Calculated properties

- HoSb (Fm-3m): r²SCAN+rVV10 V/N 28.8 Å³/atom [observed: volume = 28.79 Å³/atom (diffraction)]
- ZrHf2S2Se4 (C2): BEEF-vdW V/N 26.7 Å³/atom
- CsLuZnS3 (Cmcm): r2SCAN meta-GGA V/N 26.5 Å³/atom
- olivine-type Mg2SiSe4: r2SCAN meta-GGA V/N 23.4 Å³/atom
- Zr2S2SeTe (P3m1), biaxially strained by +1% in the (0001) plane: DFT-LDA V/N 23.7 Å³/atom
- GaAl3N4 (P-4m2), +2% biaxial strain in the (100) plane: PET-OMat-S (machine-learned potential) V/N 11.3 Å³/atom
- Mg2GaAl2 (P2/m): mBEEF V/N 18.3 Å³/atom
- Pt3AuSn8 (R-3), at p = 6 GPa: CHGNet 0.3.0 (machine-learned potential) V/N 22.3 Å³/atom
- Zr2AlSi (Amm2): r2SCAN meta-GGA V/N 18.8 Å³/atom
- MgAgF4 (I4/mcm): r2SCAN meta-GGA V/N 11.6 Å³/atom
- Sc3Zr3In (P63/m): r2SCAN meta-GGA V/N 23.5 Å³/atom
- PtGeS (Pca21): r²SCAN+D4 V/N 16.9 Å³/atom
- C10H20ClNO3 (Cc): r²SCAN+rVV10 V/N 8.0 Å³/atom
- BaSr7MnFe7O24 (R3m): r²SCAN+U V/N 11.5 Å³/atom
- KMgVF6 (Imma): r²SCAN+U V/N 15.0 Å³/atom
- CaMgS2 (P4/mmm): r2SCAN meta-GGA V/N 20.6 Å³/atom
- Ta2Co (I4/mcm), biaxially strained by -2% in the (110) plane: EAM (force field) V/N 15.4 Å³/atom [observed: unstrained Ta2Co (I4/mcm): volume = 15.49 Å³/atom (diffraction)]
- TaSi2 (C2/m): DFT (PBEsol) V/N 16.0 Å³/atom [observed: TaSi2 (P6422): volume = 14.47 Å³/atom (diffraction)]
- Fe6Ga (R-3m): r2SCAN meta-GGA V/N 11.9 Å³/atom
- ScGa2 (Cmcm): HSE06 hybrid DFT V/N 18.5 Å³/atom [observed: ScGa2 (Imma): volume = 18.06 Å³/atom (diffraction)]
- Ho3Au3Sb4 (I-43d): r2SCAN meta-GGA V/N 23.9 Å³/atom
- Ta8Au (I4/mmm): HSE03 V/N 18.0 Å³/atom
- Sr2CaPtO6 (P21/c): r2SCAN meta-GGA V/N 13.8 Å³/atom
- FeV3Sb2(PO4)6 (P1): r²SCAN+U V/N 13.1 Å³/atom